Compound & Symmetry & System & experimental value & Method & Result \\
\hline
rhombohedral TiMn$_{2}$ & R-3m & - & - & a learned potential, harmonic, on a structure that the potential relaxed and DFT didn't & lowest Γ-point optical phonon frequency from a machine-learned potential (negative if imaginary) 183 1/cm; ML-potential frequency of the top Gamma-point phonon excluding the LO shift 387 1/cm; lowest cell-doubling zone-boundary phonon frequency (MLIP, imaginary modes shown as negative) 131 1/cm; most negative phonon frequency (MLIP, 0 if no imaginary modes) 0 1/cm; upper limit of the phonon spectrum predicted by an ML potential 387 1/cm; first moment of the normalised phonon DOS from a machine-learned potential 212 1/cm \\
CsK3I4 & Pm-3m & - & - & DFT-PBE & hole effective mass (harmonic mean over directions) 1.127 mₑ; Hill-averaged shear modulus G$_{H}$ 5.03 GPa; E$_{VRH}$ 12.90 GPa; maximum zone-centre phonon frequency ω$_{max}$ of the modelled cell 88.84 1/cm; alloy formation enthalpy from the Fm-3m parent compounds KI and CsI 23.50 meV/atom; ν (Hill average) 0.282 \\
RbI & F-43m & - & RbI (cubic, Fm-3m): density = 3.55 g/cm³ (298 K) & rev-vdW-DF2 & mass density 2.55 g/cc; ΔE vs. competing phases 168 meV/atom \\
orthorhombic MgBrF$_{5}$ & Imma & - & - & DFT-PBE & mean atomic volume 17.7 Å3/atom \\
TiAg & P4/nmm & - & TiAg (P4/mmm): volume = 17.17 Å³/atom (diffraction) & rev-vdW-DF2 & mean atomic volume 17.0 Å3/atom \\
cubic Tc$_{2}$FeGe & Fm-3m & - & - & r2SCAN, from the Fermi surface & ⟨ħω_p⟩ 4.51 eV \\
CaPt4Ge12 & Im-3 & - & - & DFT-PBEsol & mean linear thermal expansion coefficient at 300 K (full QHA, PBEsol) 9.8 ppm/°C; proportion of the expansion from γ > 0 modes offset by γ < 0 modes at 300 K in PBEsol 11 % \\
Na2CdZnP2 & P21/m & - & - & hybrid DFT (HSE06) & magnetic moment per atom 0.00 μB/atom \\
ThAuAs & P4/nmm & (001) surface & - & r2SCAN+rVV10 & surface formation energy 1.00 J/m^2 \\
tetragonal CdGa$_{2}$SiAs$_{4}$ & I-42m & - & - & hybrid DFT (HSE06) & calculated energy gap 1.14 eV \\
tetragonal Na$_{2}$Li$_{3}$Hg$_{2}$Bi$_{5}$ & I4mm & - & - & r2SCAN+rVV10, from the optical spectrum & ω$_{p}$,intra 6.62 eV \\
cubic potassium hexachloromanganate(IV) (K$_{2}$MnCl$_{6}$) & Fm-3m & - & - & r2SCAN+U & magnetic moment per atom 0.00 μB/atom \\
CaAl2Si2-type BaMg2As2 & P-3m1 & - & - & DFT-PBEsol & electron effective mass m* 0.36 mₑ \\
cubic Ca$_{7}$Zn$_{4}$Ga$_{4}$ & P-43m & - & - & r2SCAN+rVV10 & calculated energy gap 0.00 eV \\
hexagonal hafnium mononitride (HfN) & P6$_{3}$/mmc & - & HfN (Fm-3m): volume = 11.53 Å³/atom (diffraction) & DFT-PBE & mean atomic volume 11.7 Å3/atom \\
rhombohedral Ag$_{3}$AuO$_{2}$ & R-3m & - & - & DFT (r2SCAN) & mass density 8.59 g/cc; ΔE vs. competing phases 14 meV/atom \\
orthorhombic Er$_{3}$Cu$_{4}$Si$_{4}$ & Immm & - & - & DFT-PBE & mean atomic volume 16.6 Å3/atom \\
tetragonal Tl$_{2}$CdCl$_{4}$ & I4/mmm & with the lattice vectors of Cs$_{2}$CdCl$_{4}$ & - & WC & calculated lowest direct band-gap energy E$_{dir}$ 3.238 eV \\
orthorhombic SrAl$_{4}$ & Fmmm & - & - & DFT (LDA) & mean atomic volume 21.1 Å3/atom \\
paramelaconite (Cu$_{4}$O$_{3}$) & - & - & ordered moment = 0.46 μB (for Cu, on Cu²⁺, the only magnetic site, by neutron diffraction, on a natural single crystal) & DFT (r2SCAN) & largest local moment 0.57 μB; saturation magnetic polarisation J$_{s}$ 0.00 T; ferromagnetic stabilization energy relative to the lowest competing magnetic order -30 meV per magnetic atom \\
NbNiB & Cmcm & - & - & DFT-PBE & mass density 7.98 g/cc; ΔE vs. competing phases 4 meV/atom; cohesive energy of the solid 6.59 eV atom⁻¹; Fermi-level density of states 0.46 per eV per atom \\
monoclinic B$_{2}$NP & Cm & -1.5% axial strain in the [010] direction & - & GFN1-xTB (tight binding) & mean atomic volume 9.7 Å3/atom \\
cubic Al$_{4}$AsP$_{3}$ & P-43m & - & - & DFT-PBEsol & mean atomic volume 21.0 Å3/atom \\
monoclinic Li$_{3}$Sr$_{2}$MnN$_{4}$ & C2/c & - & - & DFT (r2SCAN) & largest local moment 1.51 μB; saturation magnetic polarisation J$_{s}$ 0.00 T; ferromagnetic stabilization energy relative to the lowest competing magnetic order -9 meV per magnetic atom \\